Calculated properties

Formula & Symmetry & Case & Functional & Calculated band gap [eV] & expt. \\
\hline
TiCl$_{3}$ & C2/c & - & r²SCAN+U & 1.2 & - \\
Cs2TeBr6 & P-3m1 & - & DD-RSH-CAM with spin-orbit coupling & 3.3 & Cs2TeBr6 (Fm-3m): optical gap 2.68 eV (powder, UV-visible absorption) \\
CsBiCdCl$_{6}$ & P312 & - & HSE06 hybrid DFT & 5.1 & - \\
layered LiNbO$_{2}$ & - & - & PBE0@PBE & 3.1 & - \\
ZrTiGa & P4/nmm & - & r2SCAN meta-GGA & 0.0 & - \\
ScAlN2 & P3m1 & - & GW (G₀W₀@PBE) & 4.3 & - \\
Be$_{2}$SbI & I$\bar{4}$2d & - & DD-r²SCANH with spin-orbit coupling & 2.5 & - \\
BiSc$_{4}$O$_{4}$Br & Imma & - & HSE06 hybrid DFT & 1.2 & - \\
GaAl4Sb5O20 & Cmmm & - & DD-r²SCANH with spin-orbit coupling & 5.0 & - \\
LuYCl$_{6}$ & R$\bar{3}$ & - & r²SCAN+rVV10 & 5.0 & - \\
ordered Cd$_{0.5}$Zn$_{0.5}$Se & Cm & - & HSE06@PBE & 1.8 & Cd0.5Zn0.5Se (alloy, F-43m): band gap 2.1 eV (experimental value quoted from Adachi's 2009 compilation) \\
portlandite Ca(OH)$_{2}$ & - & - & DD-r²SCANH & 8.4 & - \\
ordered Sn$_{0.4}$Si$_{0.6}$ & Imm2 & shear strain of +1.5% between the [100] and [001] directions & PBE+D3(BJ) & 0.0 & - \\
cubic Sr$_{2}$Si & Fm$\bar{3}$m & - & HSE06@PBE & 0.8 & - \\
HfZrN$_{2}$Se & P$\bar{3}$m1 & - & r2SCAN meta-GGA & 0.7 & - \\
HAlO$_{2}$ & Pmn2$_{1}$ & (001)-plane biaxial strain: +3%, cell clamped out of plane & HSE06 hybrid DFT & 7.2 & - \\